Calculated properties

Calculations on monoclinic ScGeF₇ (P2₁/m, #11) with DFT-r2SCAN yield a nearest neighbours (Ge–F) of 1.74 Å and a nearest neighbours (Sc–F) of 2.01 Å.
With r²SCAN+rVV10, we obtain for the ZnSnSb₂(110)/AgI(110) heterojunction (remark: not checked against measurements) a valence offset (film less substrate) of 0.88 eV and a conduction offset (film less substrate) of -0.62 eV.
Calculations on trigonal CaYLi₂Pb₂ (P-3m1, #164) with DFT-PBEsol yield a density of states within about 0.2 eV of the Fermi level of 0.454 states/eV per atom.
Calculations on orthorhombic Cs₂SnF₄ (Cmcm, #63) with DFT-r2SCAN yield an energy above hull of 12 meV/atom, a cohesive energy of 3.91 eV/atom, a density of 4.20 g/cm³ and a formation energy with spin-orbit coupling of -2.743 eV/atom.
Calculations on hexagonal MgMn₃Fe₃P₄ (P-6m2, #187) with DFT-r2SCAN yield a shear modulus of 93.2 GPa, a Young's modulus of 237 GPa, a Poisson ratio of 0.27, a density of 5.94 g/cm³, a hydrostatic bulk modulus of 172 GPa and a universal anisotropy index of 0.08.
With DFT-r2SCAN, we obtain for Nb4N5 on Ge(110) an interface energy of 1.70 J/m².
With r²SCAN+rVV10, we obtain for tetragonal Fr₂RbTaTe₄ (I-42m, #121) an energy above hull of 13 meV/atom, a density of 5.44 g/cm³ and a formation energy with spin-orbit coupling of -0.927 eV/atom.
With DFT-r2SCAN, we obtain for orthorhombic Sr₂Y₂Se₅ (Pnma, #62) a calculated least direct gap of 1.69 eV.
With DFT-r2SCAN, we obtain for a (10-14) slab of rhombohedral Mg₃IrO₆ (R3, #146) (remark: may be polar) a surface energy of 1.4 J/m2.
When unstrained Ca2CuO3 (Immm) is measured, the highest zone-centre phonon is 670 cm⁻¹ (powder, FTIR transmission). With PET-OMat-S (machine-learned potential), we obtain for Ca2CuO3 (Immm) (-1% uniaxial strain along [100]) (remark: without LO-TO splitting) a highest zone-center phonon of 625 cm-1.
With r²SCAN on a learned potential's paths, we obtain for Asᵢ diffusion in tetragonal niobium monoarsenide (NbAs) (I4₁md, #109) (path: the easiest) a migration barrier of 0.39 eV.
With DFT-r2SCAN, we obtain for orthorhombic Ca₂ZnAs₂ (Cmc2₁, #36) a rms displacement at 298 K (As, a) of 0.082 Å, a rms displacement at 298 K (As, b) of 0.091 Å and a rms displacement at 298 K (As, c) of 0.105 Å.
Calculations on Ni5CuAl6 (Cmmm) with DFT-r2SCAN (remark: metallic, and in good metals electrons carry most of the heat) yield a bulk over shear modulus of 2.06, a longitudinal sound speed of 6.82 km/s, a transverse sound speed of 3.70 km/s, a mean sound speed of 4.13 km/s, a Debye temperature of 538 K and a minimum lattice thermal conductivity of 1.5 W/(m K).
With r²SCAN+rVV10, we obtain for Pnma PtGe(001) on F-43m SiC(110) (remark: this method failed a lab check: work of separation) a work of separation of 2.48 J/m².
With DFT-r2SCAN, we obtain for monoclinic trilead diarsenate (Pb₃(AsO₄)₂) (P2₁/c, #14) a nearest neighbours (As–O) of 1.68 Å and a nearest neighbours (Pb–O) of 2.37 Å.
With r²SCAN+U, we obtain for hexagonal RbCr₃F₉ (P6/mmm, #191) an electrons per atom (filled shells, Rb 4p) of 6.0, a band centre from the Fermi level (filled shells, Rb 4p) of -12.47 eV, an electrons per atom (filled shells, Cr 3d) of 3.9, a band centre from the Fermi level (filled shells, Cr 3d) of -4.35 eV, an electrons per atom (filled shells, F 2p) of 5.6 and a band centre from the Fermi level (filled shells, F 2p) of -7.01 eV.
With r²SCAN+D4, we obtain for trigonal CdSb₂ (P-3m1, #164) a magnetic moment of 0.0 μB/atom.
Calculations on hexagonal Ti₆BAs₂ (P-62m, #189) with DFT-r2SCAN yield an interband ε2 (0.5 eV) of 42, an interband ε2 (0.75 eV) of 43, an interband ε2 (1 eV) of 43, an interband ε2 (1.25 eV) of 36, an interband ε2 (1.5 eV) of 30 and an interband ε2 (2 eV) of 23.
With DFT-r2SCAN, we obtain for cryolite-type sodium hexafluorogallate a calculated band gap of 7.2 eV.
With B3LYP, we obtain for rhombohedral ordered Ga₀.₅Al₀.₅N (R3m, #160) (-1% biaxial strain in the (0001) plane) a calculated smallest direct gap of 4.567 eV.
In the lab, CdI2 (CdI2 type, P-3m1) shows a longitudinal speed of sound of 2.312 km/s (298 K, Hill average from single-crystal constants, Brillouin scattering), a transverse speed of sound of 1.224 km/s (298 K, Hill average of single-crystal elastic constants, Brillouin scattering) and a Debye temperature of 123.7 K (298 K, from elastic constants, Hill average from single-crystal constants, Brillouin scattering). Calculations on 6H-cadmium(II) iodide (P-3m1, #164) with r²SCAN+rVV10 yield a bulk over shear modulus of 1.97, a longitudinal sound speed of 2.36 km/s, a transverse sound speed of 1.30 km/s, a mean sound speed of 1.44 km/s, a Debye temperature of 130 K and a minimum lattice thermal conductivity of 0.25 W/(m K).
With r²SCAN+U+rVV10, we obtain for triclinic MgCo₅MnO₁₂ (P1, #1) a mean Bader charge (Mg) of 1.77 e, a mean Bader charge (Co) of 1.60 e, a mean Bader charge (Mn) of 1.99 e and a mean Bader charge (O) of -0.98 e.
With r²SCAN+D4, we obtain for orthorhombic MgCd₂ZnO₄ (Pmm2, #25) (remark: doubtful: it includes the strain energy of another functional's geometry) a formation energy of -1.6 eV/atom.
Calculations on tetragonal ordered Mg₀.₅Zn₀.₅Te (P-4m2, #115) with HSEsol yield a calculated least direct gap of 2.47 eV, a density of 4.70 g/cm³ and an energy above competing phases of 18 meV/atom.
Calculations on cubic Rb₂MnVF₆ (Fm-3m, #225) with r²SCAN with spin–orbit coupling yield a spin magnetisation of 0.16 T.
In experiments on PdCoO2 (R-3m), the plasma energy is 4.09 eV (single crystal, in the basal plane, Drude fit to the optical conductivity) and the plasma energy is 4.13 eV (in the basal plane, at 295 K, from the optical conductivity, on a single crystal). Calculations on PdCoO₂ delafossite with DFT-PBEsol yield a density of states within about 0.2 eV of the Fermi level of 0.189 states/eV per atom, a mean Fermi velocity of 4.493 10⁵ m/s, a Drude plasma energy (mean over directions) of 3.563 eV, a Drude plasma energy (in the basal plane) of 4.357 eV, a resistivity times mean free path, ρλ (mean over directions) of 22.53 10⁻¹⁶ Ω m² and a resistivity times mean free path, ρλ (in the basal plane) of 15.09 10⁻¹⁶ Ω m².
With DFT-HSE06, we obtain for trigonal YScCu₂Ga₂ (P-3m1, #164) (at 6 GPa) a lowest optical phonon at the zone centre (negative if imaginary) of 95.42 cm⁻¹.
With MACE-MPA-0 (machine-learned potential), we obtain for MgCu2SiSe4 (Pmn21) (+3% biaxial strain in the (010) plane) an energy relative to the unstrained cell of 10.28 meV/atom and a mean in-plane stress, positive in tension of 2.431 GPa.
With r²SCAN+rVV10, we obtain for melt-quenched amorphous In-Mg-O (cation ratio In:Mg = 70:30) (remark: a learned potential made the glass; this method failed its lab check; its conductivities tend to be low) a Allen-Feldman thermal conductivity at 300 K of 0.824 W/(m K) and a thermal diffusivity at 300 K of 0.322 mm²/s.
Calculations on orthorhombic La₂Ni₄In₃ (Cmce, #64) with DFT-r2SCAN yield a nearest neighbours (Ni–Ni) of 2.62 Å, a nearest neighbours (La–Ni) of 2.63 Å and a nearest neighbours (Ni–In) of 2.66 Å.
Calculations on monoclinic BeV₂O₆ (C2/c, #15) with r²SCAN shifted to the HSE06 gap yield a refractive index at long wavelengths of 1.92, an electronic permittivity of 3.69, a refractive index at 589 nm of 1.99, a birefringence at long wavelengths of 0.135, a birefringence at 589 nm of 0.146 and a Abbe number of 19.
With DFT-r2SCAN, we obtain for LuThPt2 (Amm2) a unscreened plasma energy of free electrons of 4.50 eV, a least unscreened plasma energy over polarisations of 3.69 eV, a lowest plasmon of 13.65 eV, a plasmonic quality −ε1/ε2 at 633 nm of 0.15, a sunlight absorbed by an opaque piece of 43 % and a daylight through a 10 nm film of 38 %.